r2SCAN+rVV10 with HSE06 band edges run on Cu₃Al(001) contact on GaP(110) (remark: this method failed a lab check: a barrier's change between two metals on one substrate) finished: electron injection barrier = 1.24 eV, hole injection barrier = 0.97 eV
MS-PBEl run on HfSi [F-43m] finished: formation energy per atom = 0.61 eV/atom; vs measured: HfSi (Pnma): formation enthalpy = -34 kcal/mol (298 K, listed as formation energy)
DFT-HSE06 run on monoclinic strontium lanthanum tantalum oxide (Sr₂LaTaO₆) [P2₁, monoclinic] finished: theoretical E_gap = 5.79 eV
DFT-r2SCAN run on orthorhombic barium strontium silver germanide (BaSrAgGe₃) [Fmmm, orthorhombic] finished: real relative permittivity (n² − k²) at 633 nm = 8.9, imaginary part of the dielectric function at 633 nm = 19
r2SCAN+U run on orthorhombic yttrium molybdenum oxide (Y₄Mo₄O₁₁) [Pbam, orthorhombic], (0 1 0) facet, outermost layer Y, subsurface Y and 4 O finished: on-site magnetic moment μ of the outermost Mo atoms = 1.23 μB
r2SCAN+U run on monoclinic O6 Si2 W1 [C2/c, monoclinic] (remark: One compound that might be among its lowest competing phases, W8O21 (from the Materials Project, space group Pbam, with 116 atoms in its primitive cell), went uncalculated, so the energy above the hull may be too low) finished: energy above the hull (EAH) = 84 meV atom⁻¹
DFT-HSE06 run on La2NiO4 [Cmce], Ba substituting for La, 25% Ba finished: theoretical largest energy gap near the Fermi level = 1.417 eV, theoretical gap between the highest occupied and lowest unoccupied levels = 1.417 eV, M_tot per cell = 3 μB, maximum local spin moment = 1.625 μB; vs measured: undoped La2NiO4 (Cmce): band gap = 4.0 eV (charge-transfer gap from optical and X-ray absorption spectra)
DFT-r2SCAN run on hexagonal intermetallic Hf₃RhAu₂Al₃ [P6̄2m, hexagonal] finished: unscreened free-electron (Drude) plasma energy = 3.05 eV, minimum Drude plasma frequency over polarization directions = 2.34 eV, lowest plasmon frequency = 15.91 eV, total solar absorptance of an opaque surface = 47 %, visible light transmittance of a 10 nm film = 28 %, width of the photon-energy range with hyperbolic dispersion = 0.00 eV
r2SCAN+U run on monoclinic F4 O1 V2 [C2/c, monoclinic] finished: largest sphere-integrated spin magnetic moment = 1.48 μB, ΔE (lowest non-altermagnetic order minus lowest altermagnetic order) = -191 meV per magnetic atom
DFT-PBEsol run on tetragonal barium yttrium silver oxide (Ba₂YAgO₄) [P4/mmm, tetragonal] finished: cell volume per atom = 19.7 Å^3/atom
DFT-r2SCAN run on tetragonal lanthanum magnesium iridium phosphide (La₂MgIr₄P₃) [P4̄m2, tetragonal] finished: Mg NQCC (absolute value) = 3.98 MHz, frequency of the uppermost Mg NQR line = 1.19 MHz
PET-OMat-S (machine-learned potential) run on rhombohedral Hg1 S1 Se4 Zn4 [R3m, rhombohedral] finished: isotropic shear modulus μ (Hill approximation) = 24.04 GPa, E_Hill = 62.75 GPa, second-order elastic constant C11 = 88.37 GPa, second-order elastic constant C12 = 35.72 GPa, second-order elastic constant C13 = 32.90 GPa, second-order elastic constant C33 = 103.9 GPa